Simulation summary

hcp Ag [P63/mmc], started as hcp | DFT (PBE) (remark: doubtful) | mean Fermi velocity 12.94 10⁵ m/s | energy relative to the fcc structure -2.95 meV/atom
cubic rhenium(VI) oxide, (111)-plane biaxial strain: -1% | DFT-LDA | mean Fermi velocity 9.048 10⁵ m/s | Drude plasma energy (mean over directions) 5.955 eV | Drude plasma energy (in the basal plane) 5.929 eV | Drude plasma energy (along c) 6.005 eV | resistivity times mean free path, ρλ (mean over directions) 12.74 10⁻¹⁶ Ω m² | resistivity times mean free path, ρλ (in the basal plane) 12.78 10⁻¹⁶ Ω m² [measured: ReO3 (Pm-3m): plasma energy 5.5 eV (by Drude analysis of optical data, on a bulk sample); unstrained ReO3 (Pm-3m): plasma energy 5.5 eV]
lanthanum monosulphide [P63/mmc] | LDA (VWN) | mean Fermi velocity 3.679 10⁵ m/s
epsilon-titanium dihydride, P = 3 GPa | r2SCAN+rVV10 (remark: doubtful) | mean Fermi velocity 2.878 10⁵ m/s
CrB-type calcium monosilicide | DFT (PBE) (remark: doubtful) | mean Fermi velocity 3.492 10⁵ m/s
B2 ZrRu [Pm-3m] | PBE+SOC (remark: doubtful) | mean Fermi velocity 6.006 10⁵ m/s
L12 TiPd3 [Pm-3m] | vdW-DF-cx | mean Fermi velocity 2.515 10⁵ m/s
CdPbBi2 [P-4m2], at the lattice parameters of CdGeBi2 | DFT (PBE) (remark: doubtful) | mean Fermi velocity 6.540 10⁵ m/s
L12 NaPb3 | DFT-LDA (remark: doubtful) | mean Fermi velocity 5.967 10⁵ m/s
L12 Ni3Ge | DFT (PBEsol) | mean Fermi velocity 1.630 10⁵ m/s | Drude plasma energy (mean over directions) 1.774 eV | resistivity times mean free path, ρλ (mean over directions) 25.49 10⁻¹⁶ Ω m²
hcp Cd [P63/mmc], -1.5% biaxial strain in the (10-10) plane | r2SCAN meta-GGA | mean Fermi velocity 13.67 10⁵ m/s | Drude plasma energy (mean over directions) 7.974 eV | resistivity times mean free path, ρλ (mean over directions) 12.12 10⁻¹⁶ Ω m² | mean in-plane stress, positive in tension -1.671 GPa
barium monogermanide [Cmcm] | DFT (PBEsol) (remark: doubtful) | mean Fermi velocity 3.185 10⁵ m/s